Q: What volume of the conventional unit cell has been measured for SrPd2As2 (ThCr2Si2-type, collapsed tetragonal, I4/mmm, 10 atoms per cell, powder XRD)?
A: 194.7 Å³.